Task: estimate the r2SCAN result for K2SnCl4·H2O(011) [Pnma] (K-terminated, with ClH beneath).
Answer: outer atoms move out from slab middle (K) -0.23 Å

Q: What does SevenNet-0 (machine-learned potential) give for RuPt2AgCu4 [R-3m] (remark: without LO-TO splitting)?
A: The highest zone-center phonon is 201 cm-1.

Q: What does r2SCAN give for the (11-20) surface of Fe3Ni5 [R3m] (6.2 Å film)?
A: The work function is 4.1 eV.

Q: What does optB86b-vdW give for RuPt3Cu2Al6 [I4mm] (remark: doubtful: it includes the strain energy of another functional's geometry)?
A: The formation energy is -0.7 eV/atom.

Q: What does r²SCAN+U give for Ca2FeO4 [I4/mmm]?
A: The permittivity at 633 nm (ε1) is 4.4 and the permittivity at 633 nm (ε2) is 0.96.

Q: What does r2SCAN give for an Au3In/AlN(10-10) Schottky contact?
A: The interface energy is 1.67 J/m².

Q: What does r²SCAN+rVV10 give for CaSn2As2 [R-3m]?
A: The mean Bader charge (Ca) is 1.43 e, the mean Bader charge (Sn) is 0.54 e and the mean Bader charge (As) is -1.25 e.

Q: What does LDA give for Cd3Zn3S2Te4 [P3m1] (+1.12% shear strain between [1-100] and [0001])?
A: The energy relative to the unstrained cell is 0.162 meV/atom and the shear stress is 0.172 GPa.

Q: What does HSE06 give for N on Se's site in RuPSe [P21/c]?
A: The transition level above valence band (+1/0) is 0.14 eV and the transition level below conduction band (+1/0) is 0.67 eV.

Q: What does r2SCAN give for In on the Zn site (In_Zn) (6-fold site) in Zn2VO4 [Imma] (1 in 8)?
A: The calculated widest gap near the Fermi level is 0.232 eV and the calculated gap between filled and empty levels is 0.000 eV.

Q: What does HSE06 give for C26H22Cl2IrN6 [P-1]?
A: The sizes of the largest moments within atomic spheres (N) is 0.10 μB.

Q: What does HSE06 give for S on the O site (S_O) in α-quartz GeO2 [P3121] (remark: shallow levels aren't counted)?
A: The lowest stable charge is 0 e.

Q: What does r2SCAN give for Co2Ni6Ir [C2/m]?
A: The formation energy is 0.0 eV/atom.

Q: What does r2SCAN give for MgV2Co3Sb3 [Cc]?
A: The elastic constant (C44) is 83.2 GPa, the elastic constant (C55) is 82.7 GPa, the elastic constant (C66) is 77.5 GPa, the elastic constant (C15) is -8.2 GPa, the elastic constant (C25) is 7.2 GPa and the elastic constant (C35) is -1.4 GPa.

Task: estimate the HSE06 result for AuAlS2 [I-42d] (remark: without LO-TO splitting).
Answer: highest zone-center phonon 445 cm-1

Q: What does r2SCAN give for CaMg4Pd [Pmma]?
A: The permittivity at 633 nm (ε1) is -13 and the permittivity at 633 nm (ε2) is 13.

Task: estimate the r²SCAN+rVV10 result for Sn2S3 [P21/m].
Answer: nearest neighbours (Sn–S) 2.53 Å

Task: estimate the LDA result for ZrS2 [R-3m] (remark: without LO-TO splitting).
Answer: highest zone-center phonon 350 cm-1
As measured, ZrS2 (1T trigonal, P-3m1) has a highest zone-centre phonon of 334 cm⁻¹ (300 K, micro-Raman spectroscopy).

Task: estimate the r2SCAN result for stannite-type Cu2ZnSiSe4 (at 300 K).
Answer: frequency below which heat is carried (50%) 30 cm-1 and frequency below which heat is carried (90%) 74 cm-1

Task: estimate the r2SCAN result for Rb3Co(CN)6 [P21/c].
Answer: electrons per atom (filled shells, Rb 4p) 6.0, band centre from the valence band top (filled shells, Rb 4p) -8.37 eV, electrons per atom (filled shells, Co 3d) 7.6, band centre from the valence band top (filled shells, Co 3d) -1.49 eV, electrons per atom (filled shells, C 2p) 2.5 and band centre from the valence band top (filled shells, C 2p) -2.70 eV

Q: What does r²SCAN+rVV10 with HSE06 band edges give for P42/mnm SnO2(110) on I4/mmm CaO2(001)?
A: The valence offset (film less substrate) is -2.04 eV and the conduction offset (film less substrate) is -4.29 eV.

Task: estimate the r2SCAN result for Rb2Th(BO3)2 [R-3m].
Answer: quadrupole coupling size (Th) 248 MHz, highest NQR line (Th) 74.5 MHz, field gradient Vzz (B) 2.66 ×10²¹ V/m², field gradient's asymmetry (B) 0.00, quadrupole coupling size (B) 2.61 MHz and highest NQR line (B) 1.31 MHz

Q: What does r2SCAN give for Sr3AlO4F(100) [I4/mcm] (Sr-terminated, with 2 O beneath) (remark: The ionisation energy lies outside the usual range, so it may be wrong; The electron affinity lies outside the usual range, so it may be wrong)?
A: The surface energy is 1.1 J/m2.

Q: What does r²SCAN + spin-orbit coupling give for Ag3VO4 [I-42m] (remark: The undoped crystal's own electrons and holes change the coefficient by 10 μV/K or more up to 10¹⁸ per cm³ at 600 K and up to 10¹⁹ at 900 K, and the second set's often at heavier doping and lower temperature too. Those values, of which some even have their sign reversed, hang on the gap, and on giving electrons and holes the same relaxation time. r2SCAN usually makes a gap too narrow. HSE06 gives these bands a gap of 1.98 eV)?
A: The undoped Seebeck coefficient (600 K) is -410 μV/K and the undoped Seebeck coefficient (900 K) is -335 μV/K.

Task: estimate the B3LYP result for ordered ZnS0.25Te0.75 [R3m].
Answer: calculated smallest direct gap 1.725 eV

Task: estimate the r²SCAN+rVV10 result for Cmcm Ca3VN3(100) on Pm-3m Sr3BiN(100).
Answer: work of separation 1.83 J/m², shortest distance across 2.41 Å and interface dipole 0.27 eV

Q: What does r²SCAN+U give for Sr3Mn2RhO9 [P-3m1]?
A: The bulk modulus is 160 GPa.

Q: What does r²SCAN with HSE06 band edges give for a TiS/β-Ga2O3(001) Schottky contact (remark: this method failed its lab check)?
A: The electron barrier is -0.01 eV and the hole barrier is 4.19 eV.

Task: estimate the r²SCAN+rVV10 result for Ba2ZnS3 [Pnma] (at 300 K).
Answer: cubic forces at classical thermal displacements percent of harmonic 20, four phonon percent of heat carrying phonons scattering 5 and tunnelling percent of conductivity 8

Task: estimate the PBEsol result for ordered MgSe0.75Te0.25 [R3m].
Answer: lowest optical phonon at the zone centre (negative if imaginary) 31.69 cm⁻¹, mean electronic relative permittivity 5.045 and long-wavelength refractive index (mean over directions) 2.246

Task: estimate the r2SCAN result for CrMn2Pt [P4/mmm].
Answer: site moments (Cr) -3.37 μB, site moments (Mn) 3.73 μB and site moments (Pt) 0.16 μB

Task: estimate the HSE06 result for La2PtNiZn4 [Amm2].
Answer: calculated band gap 0.0 eV